Cs2Mg2(SO4)3 (P213) | r²SCAN | volume per atom 13.8 Å³/atom
Mn5ZnGa4 (P4/mmm), ε_biax = +2.4% in the (001) plane | SevenNet-0 (machine-learned potential) | volume per atom 13.6 Å³/atom
CaLaPt2Si2 (P-3m1) | r²SCAN | volume per atom 21.7 Å³/atom
C4H5F3O3 (P-1) | rVV10 (remark: doubtful: two programs disagree under rVV10) | volume per atom 9.6 Å³/atom [experiment: volume = 9.98 Å³/atom (100 K, diffraction)]
Li4TlSbO6 (C2) | r²SCAN | volume per atom 10.5 Å³/atom
lithium fluoride (Fm-3m) | PET-OMATPES (a learned potential that was trained on r²SCAN), at its own relaxed structure and not DFT's | volume per atom 7.8 Å³/atom [experiment: volume = 8.17 Å³/atom (diffraction)]
Mn15CrO32 (C2/m) | r²SCAN+U | volume per atom 11.0 Å³/atom
Cs3NaAg2As2 (Pm) | r²SCAN+rVV10 | volume per atom 33.6 Å³/atom